First-principles data

1. C15 RbBi2: vdW-DF-cx compressional wave velocity v_p 2.50 km/s, shear-wave speed 1.21 km/s, Debye temperature θ_D 122 K [experiment: Debye temperature = 127 K (single crystal, calorimetric, low-temperature specific heat)]
2. 30.4Al2O3·29.6B2O3·40SiO2 glass: r²SCAN+rVV10 (remark: a learned potential made the glass) P-wave velocity V_P 5.58 km/s, shear wave speed 3.32 km/s
3. bcc Mo: optB88-vdW compressional wave velocity v_p 6.42 km/s, shear-wave speed 3.38 km/s, Debye temperature θ_D 447 K [experiment: longitudinal speed of sound = 6.3 km/s, transverse speed of sound = 3.4 km/s (293 K), Debye temperature = 380 K (bcc, mean value)]
4. chalcopyrite ZnGeAs2 in I-42d: BLYP compressional wave velocity v_p 4.45 km/s, shear-wave speed 2.68 km/s, Debye temperature θ_D 299 K [experiment: transverse speed of sound = 2.73 km/s, Debye temperature = 263 K (from elastic constants)]